crystal & symmetry & system & lab value & theory & result \\
\hline
Cu4InLi & F-43m, #216 & - & - & r²SCAN & lattice constant a 6.936 Å; density 7.485 g/cm³; mean distance to the nearest neighbour 2.589 Å; mean distance from Cu to its 6 nearest neighbours 2.452 Å \\
anticotunnite Li2O & - & Rb dopant on a Li site (3-fold site), 1 out of 32 & - & HSE06 & lattice constant a 5.245 Å; lattice constant b 3.187 Å; lattice constant c 5.877 Å; mean distance from the doped site to its 3 nearest neighbours 2.483 Å; change in volume per atom 8.591 % \\
CaCdV2O7 & C2 & - & - & HSE06 & lattice constant a 7.154 Å; lattice constant b 9.179 Å; lattice constant c 4.970 Å; density 3.824 g/cm³; mean distance to the nearest neighbour 1.800 Å; β of the conventional cell 102.8 ° \\
elpasolite AgCl6Cs2In & - & - & a = 10.481 Å (cubic double perovskite (elpasolite), powder XRD) & LAK & lattice constant a 10.591 Å \\
CaCu5-type LaNi5 & P6/mmm, #191 & - & a = 5.016, c = 3.983 Å (CaCu5 type, powder, refined composition La0.98Ni5.03, neutron diffraction) & r2SCAN+rVV10 & lattice constant a 4.939 Å; lattice constant c 3.924 Å \\
FeB-type NiY & Pnma, #62 & - & a = 7.12 Å (single crystal, single-crystal rotation and Weissenberg X-ray photographs, on the paper's own axes) & r2SCANh & lattice constant a 6.999 Å; lattice constant b 4.248 Å; lattice constant c 5.349 Å \\
Al3GaN2P2 & P3m1, #156 & +0.75% isotropic strain within the (11-20) plane & - & r²SCAN & lattice constant a 3.517 Å; lattice constant c 11.62 Å; density 3.231 g/cm³; mean distance to the nearest neighbour 2.068 Å; shortest distance from Al to its first shell of neighbours 1.901 Å; longest distance from Al to its first shell of neighbours 2.362 Å \\
t-Se & - & - & a = 4.35, c = 4.95 Å (hexagonal, X-ray diffraction) & LDA & lattice constant a 3.945 Å; lattice constant c 5.121 Å \\